Simulation summary

r2SCAN run on CeRh₂Ge₂ (103) [I4/mmm, #139], Rh termination above Ge finished: scalar surface stress ½ Tr f (positive if tensile) = -1.0 N/m
r2SCAN run on Zr₂InGa₂ [P4/mbm, #127] finished: smallest gallium–gallium separation d_min = 2.43 Å, nearest-neighbour In–Ga distance = 2.76 Å, nearest-neighbour Zr–Ga distance = 2.80 Å
r2SCAN run on Fe₆CoGe [R3̄m, #166] finished: V/N = 11.8 Å³ per atom
GFN1-xTB (tight binding) run on BeCu₂Cl₄ [I4̄2m, #121], pressure: 4 GPa finished: min. optical phonon freq. at Γ (imag. as negative) = 59.21 cm^-1
r2SCAN+rVV10 run on hexagonal AmI₃ finished: unsigned on-site spin magnetic moment (Am, w/ SOC) = 5.92 Bohr magnetons, total ms (with SOC) = 5.90 μB per formula unit
vdW-DF2 run on Ge₃PbC₆ [R3m, #160] finished: formation energy from the elements = 0.88 eV per atom
r2SCAN+U run on NH4NaMnP2O7·3H2O [Cc] finished: c-axis hole effective mass = 8.3 m_e
HSE06+D3(BJ) run on Si₃GeS₈ [I4̄2m, #121] finished: calculated band-gap energy = 2.41 eV
HSE06 run on Sr₂YCu₂GaO₇ (411) [Ima2, #46], Sr termination above Cu₂O₄ (out of Cu₂O₅) and Y₂O, from the bulk band edges finished: VBM depth below vacuum = 5.75 eV
r2SCAN run on α-NiS [P6₃/mmc, #194] finished: largest site-resolved magnetic moment = 1.21 Bohr magnetons, net magnetization = 0.00 T, energy change from FM to the most stable non-FM ordering = -272 meV per magnetic atom [lab value: ordered moment 1.45 μB (powder, for Ni, 4.2 K, neutron diffraction)]
r2SCAN run on Ni₂In₃ (101̄0) [P3̄m1, #164], half a plane of In termination above NiIn finished: surface energy per unit area = 1.19 J m⁻²
r2SCAN run on Sr₂RhF₇ [P2₁/c, #14] finished: rms displacement of F along the a axis at 298 K = 0.119 Å, rms vibrational amplitude of F in the b direction at 298 K = 0.120 Å, u_rms,∥c(F, 298 K) = 0.119 Å
r2SCAN, averaged at 300 K, over all directions run on scheelite HfGeO₄ finished: direction-averaged hole mass = 3.31 m_e
PBEsol run on SrAgSCl [P4/nmm], +2.4% uniaxial strain along [001], other dimensions held (remark: doubtful) finished: mean electronic dielectric constant ε∞ = 5.886, directionally averaged long-wavelength refractive index = 2.426
PBEsol run on LaRuPbSi [P2₁/m, #11], +1% axial strain in the [010] direction finished: V/N = 22.0 Å³ per atom
r2SCAN+rVV10 run on La8AsSe3S4 [R-3m] finished: modulus of elasticity in shear = 42.2 GPa, elastic modulus (E) = 108 GPa, ν = 0.28, mass per unit volume = 6.00 g/cc, inverse volume compressibility = 80.1 GPa, universal anisotropy index A^U = 2.0
r2SCAN run on CrNiIr₂ [Pmmm, #47] finished: volume dependence of the magnetic moment, ∂ln m/∂ln V = 3.76, inverse volume compressibility = 251 GPa
r2SCAN run on SrBi₂TiO₆ [R3, #146] finished: me* in the ab plane = 3.0 m_e, electron effective mass along the c axis = 1.6 m_e
r2SCAN with HSE06 band edges run on Pb₂NbO₂(SeO₃)₂Cl [P2₁, #4], antisite chlorine on the oxygen sublattice, under growth conditions most conducive to the defect, on the 2a site at (0.33, 0.51, 0.76) finished: E_f(q = -1, EF = E_VBM) = 4.42 eV
r2SCAN+rVV10 run on Cu2WTe4 [P-42m], at 600 K finished: κL ∥ a (within one 100 nm grain) = 1.5 W m⁻¹ K⁻¹, intragrain lattice thermal conductivity along b for a grain size of 100 nm = 1.5 W m⁻¹ K⁻¹, κL along c in a single 100 nm grain = 0.34 W m⁻¹ K⁻¹
r2SCAN run on MoPt₂ [Immm, #71], under biaxial strain of -1.6% in the (100) plane finished: lattice constant a = 2.798 Å, unit-cell edge length b = 3.892 Å, lattice constant c = 8.172 Å, mass per unit volume = 18.14 g/cc, ⟨dNN⟩ = 2.702 Å, shortest Mo–X distance (X in the first shell) = 2.746 Å [lab value: MoPt2 (Immm): a = 2.748, b = 3.915, c = 8.238 Å (diffraction, on the paper's own axes)]
r2SCAN+U run on BaTm₂NiO₅ [Immm, #71] finished: rms vibrational amplitude of barium along a single axis at T = 298 K = 0.087 Å, rms vibrational amplitude of thulium along a single axis at T = 298 K = 0.061 Å, rms vibrational amplitude of nickel along a single axis at T = 298 K = 0.071 Å, rms vibrational amplitude of oxygen along a single axis at T = 298 K = 0.086 Å
r2SCAN run on Li15Nb16O48 [R3] finished: average atomic basin volume of lithium from Bader analysis = 3.1 Å³, average atomic basin volume of niobium from Bader analysis = 9.1 Å³, average atomic basin volume of oxygen from Bader analysis = 13.7 Å³
r2SCAN+rVV10 with HSE06 band edges run on kesterite-type Cu₂ZnGeTe₄, antisite germanium on the zinc sublattice, at the defect's most favorable μ limit (remark: further charges may be stable) finished: E_f(q = +2, EF = E_VBM) = 0.42 eV, E_f(q = +1, EF = E_VBM) = 0.68 eV, E_f(q = 0, EF = E_VBM) = 1.20 eV